| Crystal | Space group | Case | measured | Theory | Result |
|---|---|---|---|---|---|
| trigonal magnesium lead tin selenide (MgPb3Sn2Se6) | P3m1 | under +1.8% shear between [11-20] and [1-100] | - | PET-OMAD-S (machine-learned potential) | softest optical mode frequency at q = 0 (negative if unstable) 27.95 cm^-1 |
| monoclinic MgB2SeS3 | Cm | - | - | DFT (r2SCAN) | softest optical mode frequency at q = 0 (negative if unstable) 81.45 cm^-1 |
| tetragonal FeAsO4 | I41md | - | - | DFT-PBEsol | softest optical mode frequency at q = 0 (negative if unstable) 127.4 cm^-1 |
| WPd2 | Immm | +1% biaxial strain in the (001) plane | - | EAM (force field) | softest optical mode frequency at q = 0 (negative if unstable) 78.59 cm^-1 |
| trigonal lithium thallium oxide (LiTlO2) | P3m1 | - | - | DFT-PBEsol | softest optical mode frequency at q = 0 (negative if unstable) 160.8 cm^-1 |
| orthorhombic RaMg2SeS2 | Immm | - | - | PET-MAD-S 1.6 (machine-learned potential) | softest optical mode frequency at q = 0 (negative if unstable) 55.75 cm^-1 |
| trigonal scandium aluminum nitride (ScAl5N6) | P3m1 | under biaxial strain of -1.5% in the (0001) plane | - | DFT-PBEsol | softest optical mode frequency at q = 0 (negative if unstable) 75.12 cm^-1; orientation-averaged phonon thermal conductivity at room temperature 107.6 W m⁻¹ K⁻¹; lattice thermal conductivity perpendicular to the c axis at room temperature 142.5 W m⁻¹ K⁻¹; direction-averaged lattice contribution to the thermal conductivity at room temperature with every element isotopically pure 107.7 W m⁻¹ K⁻¹ |
| monoclinic silver zinc gallium selenide (AgZnGaSe3) | Cm | - | - | DFT (r2SCAN) | softest optical mode frequency at q = 0 (negative if unstable) 35.03 cm^-1; orientation-averaged phonon thermal conductivity at room temperature 2.486 W m⁻¹ K⁻¹; direction-averaged lattice contribution to the thermal conductivity at room temperature with every element isotopically pure 2.508 W m⁻¹ K⁻¹ |
| monoclinic cesium sodium indium iodide (Cs2NaInI4) | P2/m | - | - | DFT-PBEsol | softest optical mode frequency at q = 0 (negative if unstable) 19.23 cm^-1; mean high-frequency relative permittivity 3.792; mean long-wavelength refractive index 1.947 |
| cubic Ca-La-In-Sn compound CaLaInSn | F-43m | - | - | DFT-PBEsol | softest optical mode frequency at q = 0 (negative if unstable) 104.7 cm^-1; electron-phonon coupling constant λ 0.735; electron mean free path λ (300 K) 3.252 nm |
| orthorhombic yttrium silver selenide (YAgSe2) | P212121 | - | - | DFT (r2SCAN) | softest optical mode frequency at q = 0 (negative if unstable) 27.54 cm^-1 |
| TiCu2Al | Fm-3m | +1% biaxial strain in the (110) plane | - | HISS | softest optical mode frequency at q = 0 (negative if unstable) 141.5 cm^-1 |
| TiPt2Cu | I4/mmm | - | - | DFT-PBEsol | softest optical mode frequency at q = 0 (negative if unstable) 114.0 cm^-1 |
| orthorhombic Cu3BrI2 | Imm2 | - | - | GFN1-xTB (tight binding) | softest optical mode frequency at q = 0 (negative if unstable) 54.09 cm^-1 |
| wurtzite BeO | P63mc | -2.25% uniaxial strain along [0001] | unstrained BeO (P63mc): thermal conductivity = 2.1 W/(cm K), or 210 W/(m K) (density 2.8 g/cm3), thermal conductivity = 240 W/(m K) (99.5% pure ceramic); unstrained BeO (bromellite, P63mc): thermal conductivity = 370 W/(m K) (in the basal plane) | DFT-PBEsol | softest optical mode frequency at q = 0 (negative if unstable) 330.0 cm^-1; orientation-averaged phonon thermal conductivity at room temperature 384.2 W m⁻¹ K⁻¹; lattice thermal conductivity perpendicular to the c axis at room temperature 376.7 W m⁻¹ K⁻¹; c-axis phonon thermal conductivity κph at room temperature 399.3 W m⁻¹ K⁻¹; direction-averaged lattice contribution to the thermal conductivity at room temperature with every element isotopically pure 391.7 W m⁻¹ K⁻¹ |
| orthorhombic barium strontium oxide (BaSr2O3) | Immm | - | - | DFT-PBEsol | softest optical mode frequency at q = 0 (negative if unstable) -190.8 cm^-1; mean high-frequency relative permittivity 4.112; mean long-wavelength refractive index 2.028 |
| 3R-InSe | - | under biaxial strain of -3% in the (0001) plane | unstrained InSe (R3m): thermal conductivity = 0.76 W/(m K) (along c, 295 K, time-domain thermoreflectance); unstrained InSe (γ, R3m): thermal conductivity = 1.74 W/(m K) (along c), thermal conductivity = 8.5 W/(m K) (in the basal plane) | r²SCAN+D3(BJ) | softest optical mode frequency at q = 0 (negative if unstable) 40.08 cm^-1; orientation-averaged phonon thermal conductivity at room temperature 8.652 W m⁻¹ K⁻¹; lattice thermal conductivity perpendicular to the c axis at room temperature 12.21 W m⁻¹ K⁻¹; c-axis phonon thermal conductivity κph at room temperature 1.532 W m⁻¹ K⁻¹; direction-averaged lattice contribution to the thermal conductivity at room temperature with every element isotopically pure 8.839 W m⁻¹ K⁻¹ |
| Ba4SrAu2S7O | Cm | +3% biaxial strain in the (100) plane | - | hybrid DFT (HSE06) | softest optical mode frequency at q = 0 (negative if unstable) 44.11 cm^-1 |
| antifluorite Li2Te | - | under biaxial strain of -1% in the (001) plane | - | r²SCAN+D3(BJ) | softest optical mode frequency at q = 0 (negative if unstable) 272.6 cm^-1; mean high-frequency relative permittivity 4.624; mean long-wavelength refractive index 2.150; optical birefringence (extraordinary minus ordinary) 0.008 |
| LaLuO3 | Pnma | - | - | SG4 | softest optical mode frequency at q = 0 (negative if unstable) 69.60 cm^-1 |
| tetragonal lead chloride (PbCl4) | I-42m | under 6 GPa | - | HSE06+D3 | softest optical mode frequency at q = 0 (negative if unstable) 70.27 cm^-1 |
| monoclinic ordered ZnYCuAs1.5P0.5 | Cm | under biaxial strain of -2% in the (001) plane | - | PET-OMAD-S (machine-learned potential) | softest optical mode frequency at q = 0 (negative if unstable) 58.72 cm^-1 |
| rock-salt ZrN | Fm-3m | +6.75% shear strain between [001] and [110] | - | optPBE-vdW | softest optical mode frequency at q = 0 (negative if unstable) 467.6 cm^-1 |
| K2N3I | P4/mbm | - | - | DFT-PBEsol | softest optical mode frequency at q = 0 (negative if unstable) 44.97 cm^-1; mean high-frequency relative permittivity 2.974; mean long-wavelength refractive index 1.724; optical birefringence (extraordinary minus ordinary) -0.151 |